Computed values

HSE06 with spin–orbit coupling run on K₂YF₅ in #62, CB electrons finished: absolute Seebeck coefficient S(T = 300 K) at doping level N = 1e+18 cm⁻³ = -418 uV/K, absolute Seebeck coefficient S(T = 300 K) at doping level N = 1e+19 cm⁻³ = -224 uV/K, absolute Seebeck coefficient S(T = 300 K) at doping level N = 1e+20 cm⁻³ = -69 uV/K
r2SCAN run on barite (BaSO₄), at 300 K finished: cubic-to-harmonic force ratio in percent at classical thermal displacements = 13
r2SCAN run on FrPbF₅ in #74 finished: DOS effective mass md* of the conduction band = 0.84 mₑ, conduction band effective density of states Nc at 300 K = 1.9e+19 cm^-3, E_CB2 − E_CB1 = 1.44 eV, effective mass of a hole (m*h) = 2.6 mₑ, DOS effective mass m*_DOS (holes) = 2.4 mₑ, effective valence band density of states (300 K) = 9.2e+19 cm^-3
r2SCAN run on TaMo₅ in #65 finished: ratio of absorption cross-section to particle volume for a small sphere suspended in water at wavelengths of 400 to 700 nm = 9.8 μm²/μm³, ratio of absorption cross-section to particle volume for a small sphere suspended in water at wavelengths of 700 to 1350 nm = 4.1 μm²/μm³
r2SCAN+U run on TiGeVO₆ in #102 finished: max. atomic moment = 0.81 Bohr magnetons, net magnetization = 0.00 T, magnetic energy difference ΔE = E_other − EFM (lowest-energy other order) = -5 meV per magnetic atom
r2SCAN with spin–orbit coupling run on Mn₂SbAs in #187 finished: anisotropy constant K = -0.54 MJ/m³, E_MCA = -0.13 meV per magnetic atom, spin part of the magnetisation = 1.11 T
r2SCAN run on YCuP2 in P4/nmm (remark: has imaginary modes) finished: most imaginary phonon frequency = -195 cm-1, frequency of the highest phonon mode = 343 cm-1
r2SCAN run on Ca₂RuO₄ in #139 finished: normalized volume derivative of the magnetic moment, (V/M)(dM/dV) = 0.07, bulk modulus (K) = 161 GPa
r2SCAN run on Ta6Co16Si7 in Fm-3m finished: dω_max/dP = 3.3 cm-1/GPa, Grüneisen parameter of the highest-frequency mode = 1.64, minimum mode Grüneisen parameter for frequencies at or above 50 cm-1 = 0.65, incompressibility = 244 GPa
MS-PBEl run on Zr₂TiCo₃Cu₆ in #63 (remark: doubtful: it includes the strain energy of another functional's geometry) finished: configurational energy (Fmmm ordering taken as zero) = -2.945 meV per atom
PET-OMat-S+D3(BJ) (machine-learned potential) run on Mo₃SSe₄Te in #8, -1.2% biaxial strain in the (100) plane finished: mean atomic volume = 19.9 A^3/atom
r2SCAN run on AlVO₄ in #35 finished: bulk modulus B = 208 GPa
AM05+SOC run on CeCuGe in #194, -0.8% biaxial strain in the (0001) plane finished: net spin moment = 0.29 μB/atom [lab value: unstrained CeCuGe (P63/mmc): saturation moment per atom = 0.4 μB (powder, 4.2 K, magnetization to 35 T extrapolated to zero field)]
r2SCAN run on Cu₅Si₃ in #139 finished: net spin moment = 0.00 μB/atom
r2SCAN with HSE06 band edges run on MgSi2B12 in Pnma, In on Si's site, site 4c at 0.08 0.25 0.87 (remark: further charges may be stable) finished: ZPL position for hole capture by a center of charge -1 = 1.49 eV, Franck-Condon shift dFC for capture of a hole by a center of charge -1 = 0.28 eV, average phonon energy for hole capture in charge state -1 = 69 meV, Huang–Rhys factor (lower bound) for hole capture in the -1 charge state = 4.1, classical activation barrier to radiationless hole capture at a centre of charge -1 = 1.29 eV, free-to-bound emission peak (radiative hole capture, initial q = -1) = 1.20 eV
r2SCAN with HSE06 band edges run on delafossite CuScO₂ in #166, Sc on the Cu site (Sc_Cu) finished: number of unpaired electrons (q = +2) = 0.00, number of unpaired electrons (q = +1) = 1, number of unpaired electrons (q = 0) = 0.00, number of unpaired electrons (q = -1) = 1, number of unpaired electrons (q = -2) = 0.00